Simulation summary

When unstrained CuO (C2/c) is measured, the volume is 9.85 Å³/atom (diffraction). Calculations on CuO (copper(II) oxide) [No. 131] ([100] axis strained uniaxially by -2.4%) with r²SCAN yield an average volume per atom of 10.6 Å³/atom. Calculations on Na2Rh2SnO6 [C2/m] with HSE yield a theoretical direct band gap of 3.77 eV, a theoretical Eg^SOC of 3.67 eV and a theoretical min. direct gap (incl. SOC) of 3.75 eV. With r2SCAN+rVV10, we obtain for the (211) surface of In3SbSe2 [I4/mmm] a specific surface energy of 0.52 J m-2. With DD-RSH-CAM, we obtain for a F-for-Te substitution (F_Te) in wurtzite magnesium telluride a (+1/−1) thermodynamic transition level above the valence band edge of 2.96 eV and a (+1/−1) thermodynamic transition level below the conduction band edge of 1.12 eV. Calculations on PbPtBr6 [C2/c] with r2SCAN+rVV10 yield a mean Pb Bader volume of 24.8 Å3, a mean Pt Bader volume of 16.0 Å3 and a mean Br Bader volume of 32.6 Å3. Calculations on lithium silver bismuth bromide (Li₂AgBiBr₆) [No. 146] with r²SCAN (remark: without LO-TO splitting) yield a maximum zone-center phonon frequency (no LO-TO splitting) of 224 cm^-1. With r2SCAN+rVV10, we obtain for La2 N1 Te1 [No. 129] an average La Bader charge of 1.61 e, an average N Bader charge of -1.75 e and an average Te Bader charge of -1.47 e. Calculations on lanthanum yttrium gallium oxide (La₃YGa₄O₁₂) [No. 161] with r²SCAN yield a ρ_calc of 6.97 g/cm^3, a decomposition energy (negative if stable) of 37 meV per atom and an energy of cohesion of 6.02 eV per atom. With r²SCAN, we obtain for barium phosphide (Ba₃P₁₄) [No. 14] (at a temperature of 300 K) a frequency below which phonons contribute 50% of κL of 28 cm^-1 and a frequency below which phonons contribute 90% of κL of 78 cm^-1. With r²SCAN, we obtain for Zr₆CoNi intermetallic [No. 38] a magnetic moment of 0.00 μB/atom. With Meep, on r2SCAN, we obtain for mercury bismuth arsenide (HgBiAs) [No. 8] a wire-grid polarizer extinction ratio at 193 nm of 5.4 dB and a pass-axis transmittance of the wire grid at 193 nm of 22 %. With r²SCAN, we obtain for YBiO4 [C2/c] an yttrium phonon band centre of 183 cm^-1, a bismuth phonon band centre of 146 cm^-1 and an oxygen phonon band centre of 407 cm^-1. With r²SCAN, we obtain for C4 Ca1 Mg3 N8 [No. 166] an average volume per atom of 11.7 Å³/atom. Experimentally, MoPt (Pmma) has a = 4.475, b = 2.729, c = 4.914 Å (on the paper's own axes). Experimentally, unstrained MoPt (phase not stated) has a density of 15.7 g/cm³ (approximate). With r²SCAN, we obtain for MoPt [Pmma] (+1.5% biaxial strain in the (001) plane) a cell length a of 4.543 Å, a unit-cell parameter b of 2.770 Å, a lattice parameter c of 4.904 Å, a ρ_calc of 15.66 g/cm^3, an avg. NN distance rNN of 2.770 Å and a shortest bond length from Pt to its first coordination sphere of 2.770 Å. With r²SCAN, we obtain for YRh4Ga2Al [R-3m] a stiffness coefficient c11 of 276 GPa, a stiffness coefficient c12 of 137 GPa, a stiffness coefficient c13 of 123 GPa, a stiffness coefficient c33 of 157 GPa, a stiffness coefficient c44 of 68.0 GPa and a stiffness coefficient c14 of -8.2 GPa. Calculations on CsCmGeS₄ [No. 19] with r2SCAN+rVV10 yield a theoretical energy band gap of 2.82 eV. With r2SCAN+SOC, we obtain for MgGeP2 [I-42d] a thermopower S (undoped, T = 900 K) of -222 μV K⁻¹. With r²SCAN, we obtain for nickel platinum antimonide (Ni₂PtSb) [No. 123] a Ni 3d PDOS per atom integrated over occupied states of 8.9, a centre of gravity of the occupied Ni 3d states with respect to the Fermi energy of -1.93 eV, a Pt 5d PDOS per atom integrated over occupied states of 9.1, a centre of gravity of the occupied Pt 5d states with respect to the Fermi energy of -4.09 eV, a Sb 5s PDOS per atom integrated over occupied states of 1.6 and a centre of gravity of the occupied Sb 5s states with respect to the Fermi energy of -10.99 eV. Calculations on beryllium copper bromide (BeCu₂Br₄) [No. 121] with MACE-MPA-0 (machine-learned potential) yield a lowest optical-branch frequency at the BZ center (negative for an imaginary mode) of 43.21 cm^-1. With vdW-DF-cx, we obtain for calcium tungsten nitride (Ca₂W₂N₅) [No. 12] (+1.5% shear, axes [010] and [001]) a mean density of states in a window of roughly ±0.2 eV centred on EF of 0.181 states/eV per atom. Calculations on Ba2SnS5 [P21/c] with r2SCAN+rVV10 yield a principal component of the electric field gradient at the tin site of 11.2 ×10²¹ V/m² and an asymmetry parameter η of the Sn EFG tensor of 0.18. Calculations on a Li-for-Mg substitution (Li_Mg) in magnesium cadmium oxide (MgCd₃O₄) [No. 47] (optimal growth conditions for forming the defect) with r2SCAN with HSE06 band edges yield a formation energy at the VBM for charge state +1 of 0.99 eV, a formation energy at the VBM for charge state 0 of 0.92 eV and a formation energy at the VBM for charge state -1 of 0.93 eV. With r2SCAN+SOC, we obtain for NiCu₃ intermetallic [No. 166] a mL(Ni) with spins along the c direction of 0.042 Bohr magnetons and an orbital moment μL of Ni for spins parallel to the a axis of 0.033 Bohr magnetons. Calculations on Ca1 F1 Mg1 Nb1 O4 [No. 15] with r²SCAN yield a mean Ca Bader volume of 12.6 Å3, a mean Mg Bader volume of 4.5 Å3, a mean Nb Bader volume of 11.1 Å3, a mean O Bader volume of 16.1 Å3 and a mean F Bader volume of 13.5 Å3.